Reported measurements

PuSb (Fm-3m, Z = 4, 300 K) by measurement -> conventional cell volume 243 Å³